Computed values

γ-GaSe in R3m, Ti substituting for Se (site 1 of 2), 1 in 14 by HSEsol -> calculated maximum bandgap in the neighbourhood of the Fermi energy 1.227 eV, calculated gap between the highest occupied and lowest unoccupied levels 1.227 eV [experimental value: undoped GaSe (R3m): band gap 2.1 eV (Photoluminescence)]
Ga2B4As3Sb3 in P3m1 by HSE06 -> calculated maximum bandgap in the neighbourhood of the Fermi energy 0.881 eV, calculated gap between the highest occupied and lowest unoccupied levels 0.881 eV
CaV2O6 in C2/m, Cd substituting for V, 1 in 6 by HSE06 (remark: doubtful) -> calculated maximum bandgap in the neighbourhood of the Fermi energy 1.589 eV
Sr2CN2ClBr in Cm by B3PW91 -> calculated maximum bandgap in the neighbourhood of the Fermi energy 5.751 eV, calculated gap between the highest occupied and lowest unoccupied levels 5.751 eV
orthorhombic ScNiNO in Pmmm, orthorhombic, neutral vacant scandium site (VSc), 32-atom supercell by r2SCAN -> calculated maximum bandgap in the neighbourhood of the Fermi energy 0.679 eV, calculated gap between the highest occupied and lowest unoccupied levels 0.000 eV
orthorhombic ordered Hg0.75Zn0.25Te in Amm2, orthorhombic, neutral native mercury interstitial (Hg_i), 32-atom supercell by HSE06 -> calculated maximum bandgap in the neighbourhood of the Fermi energy 0.358 eV, calculated gap between the highest occupied and lowest unoccupied levels 0.358 eV
orthorhombic Fr5AuBr4 in Fmmm, orthorhombic, substitutional selenium impurity at the bromine site (SeBr) (site 2 of 2), 1/12 substitution by HSE06 -> calculated maximum bandgap in the neighbourhood of the Fermi energy 1.679 eV, calculated gap between the highest occupied and lowest unoccupied levels 0.709 eV, total spin moment ms of the cell 1 μB
RbZn2BO3Br2 in R32, neutral B vacancy, 36-atom cell by r2SCAN0 -> calculated maximum bandgap in the neighbourhood of the Fermi energy 4.346 eV, calculated gap between the highest occupied and lowest unoccupied levels 4.346 eV, total spin moment ms of the cell 3 μB, largest single-site spin moment (m_max) 0.892 μB [experimental value: undoped RbZn2BO3Br2 (R32): optical gap 5.79 eV (UV absorption edge)]